DFT results

BaPt$_{4}$Ge$_{12}$ [Im-3]; r2SCAN meta-GGA (remark: metallic, and in good metals electrons carry most of the heat); B/G ratio: 6.03; v$_{l}$: 3.85 km/s; transverse sound velocity: 1.42 km/s; v$_{m}$: 1.61 km/s; Debye temperature (Θ$_{D}$): 178 K; minimum lattice thermal conductivity κ$_{min}$: 0.51 W/m-K [expt.: Debye temperature 209 K (polycrystal, calorimetric, T^3 term of low-temperature heat capacity)]
Ba$_{4}$CuAu$_{3}$ [Pmm2]; r2SCAN meta-GGA; L* (CIELAB colour): 72; CIELAB a*: 7; CIELAB b*: 13; C*: 15
YGa$_{5}$ [Cmmm]; r2SCAN meta-GGA; calculated density: 6.46 g cm⁻³
BaGaIO$_{6}$ [P312]; r2SCAN meta-GGA; rigidity modulus: 43.7 GPa; tensile modulus: 114 GPa; Poisson ratio: 0.31; calculated density: 5.32 g cm⁻³; bulk modulus of elasticity: 93.5 GPa; universal anisotropy index A^U: 1.1
non-crystalline Te$_{60}$Si$_{40}$; r2SCAN+rVV10 (remark: a learned potential made the glass; its conductivities tend to be high); Cahill-Pohl minimum thermal conductivity at 300 K: 0.28 W/m-K; high-temperature k$_{min}$ from the Cahill model: 0.28 W/m-K; longitudinal wave velocity: 2.52 km/s; shear wave velocity: 1.40 km/s
Ca$_{5}$Si$_{2}$N$_{6}$ [C2/m], holes in the valence band; HSE06 + spin-orbit coupling; largest ratio of power factor to scattering time at 300 K: 11 ×10¹⁰ W/(m K² s); largest ratio of power factor to scattering time at 600 K: 19 ×10¹⁰ W/(m K² s); largest ratio of power factor to scattering time at 900 K: 21 ×10¹⁰ W/(m K² s)
Zn$_{3}$Al$_{2}$S$_{6}$ [R3], holes in the valence band; HSE06 + spin-orbit coupling; largest ratio of power factor to scattering time at 300 K: 11 ×10¹⁰ W/(m K² s); largest ratio of power factor to scattering time at 600 K: 23 ×10¹⁰ W/(m K² s); largest ratio of power factor to scattering time at 900 K: 33 ×10¹⁰ W/(m K² s)
MgAl$_{2}$HfN$_{4}$ [Pc]; r2SCAN meta-GGA; rigidity modulus: 82 GPa; tensile modulus: 211 GPa
Ac$_{2}$NiScO$_{6}$ [C2/m]; r2SCAN+U; volume: 12.8 Å³/atom
Mg$_{2}$SnSiAs$_{4}$ [I-4], holes in the valence band; r2SCAN + spin-orbit coupling; Seebeck coefficient (1e+18 cm⁻³ doping, 600 K): 643 μV K⁻¹; Seebeck coefficient (1e+19 cm⁻³ doping, 600 K): 446 μV K⁻¹; Seebeck coefficient (1e+20 cm⁻³ doping, 600 K): 259 μV K⁻¹; Seebeck coefficient (1e+21 cm⁻³ doping, 600 K): 113 μV K⁻¹
Ti$_{4}$NiAg [Cmmm]; SevenNet-0 (machine-learned potential) (remark: without LO-TO splitting); maximum zone-center phonon frequency (no LO-TO splitting): 242 1/cm
Y$_{5}$Sb$_{4}$Te [I4/m]; r2SCAN+rVV10; Sb-site V$_{zz}$: -1.68 ×10²¹ V/m²; asymmetry parameter η of the Sb EFG tensor: 0.14; magnitude of e²qQ/h at the Sb site: 22.1 MHz; highest pure quadrupole resonance frequency of antimony: 6.60 MHz; Te-site V$_{zz}$: -1.56 ×10²¹ V/m²; asymmetry parameter η of the Te EFG tensor: 0.00
Bi$_{3}$GaS$_{3}$Te$_{3}$ [Pm]; r2SCAN+rVV10; computed smallest direct gap: 0.873 eV
Ca$_{3}$VBr$_{8}$ [R-3m]; r2SCAN+U+rVV10; convex hull distance ΔE$_{hull}$: 17 meV atom⁻¹; calculated density: 3.66 g cm⁻³
L12 Fe$_{3}$Ga; r2SCAN meta-GGA; ε$_{2}$^inter(0.5 eV): 26; ε$_{2}$^inter(0.75 eV): 46; ε$_{2}$^inter(1 eV): 61; ε$_{2}$^inter(1.25 eV): 48; ε$_{2}$^inter(1.5 eV): 49; ε$_{2}$^inter(2 eV): 25
Fe2NiB [I-4]; r2SCAN meta-GGA; ρλ along the worst axis: 18.1 ×10⁻¹⁶ Ω m²; spin polarization of the current: 73 %